How well do first-principles methods describe marcasite-type OsP2 (Pnnm)?

Entropy at 300 K. Calculations give 60.84 J/(K mol OsP2) with DFT-LDA and 61.38 J/(K mol OsP2) with DFT (PBEsol). In the lab it is 82.01 J/(mol K) (standard entropy, orthorhombic, 298 K), 84 J/(mol K) (standard entropy, 298 K) and 20 cal/(mol K) (standard entropy, 298 K).

Density. Calculations give 9.5 g/cm³ with r²SCAN+rVV10, 9.591 g/cm³ with DFT (PBEsol), 9.331 g/cm³ with DFT (PBE), 9.44 g/cm³ with r2SCAN meta-GGA and 9.6 g/cm³ with HSE06 hybrid DFT. Experiment gives 9.541 g/cm³ (x-ray).

Volume. Calculations give 14.96 Å³/atom with DFT (PBE), 14.32 Å³/atom with revPBE+D3, 14.55 Å³/atom with DFT (PBEsol), 14.6 Å³/atom with r²SCAN+D3, 16.26 Å³/atom with vdW-DF2, 14.53 Å³/atom with PBE0, 14.95 Å³/atom with PET-OMat-S (machine-learned potential), 15.77 Å³/atom with BLYP, 14.78 Å³/atom with r2SCAN meta-GGA, 14.7 Å³/atom with r²SCAN+rVV10, 14.55 Å³/atom with SCAN, 14.46 Å³/atom with r²SCAN0, 14.53 Å³/atom with HSE06 hybrid DFT and 14.36 Å³/atom with DFT-LDA. Experiment gives 14.64 Å³/atom (diffraction).